Crystal & Symmetry & Functional & Remark & Result & experiment \\
\hline
ScPt$_{2}$Ni & P4/mmm, No. 123 & SevenNet-l3i5 (machine-learned potential) & - & lowest optical phonon frequency at Γ (imaginary shown as negative) 99.99 cm-1 & - \\
silicon-III & - & r²SCAN & metallic, and in good metals electrons carry most of the heat; the lattice part leaves out scattering by electrons, so may be too high & lowest optical phonon frequency at Γ (imaginary shown as negative) 175.0 cm-1; average κ$_{L}$ at 300 K 36.23 W/(m·K); isotopically pure lattice thermal conductivity κ$_{pure}$ at 300 K, averaged over x, y and z 37.43 W/(m·K) & thermal conductivity = 20 W/(m K) (polycrystal, 300 K, measured total) \\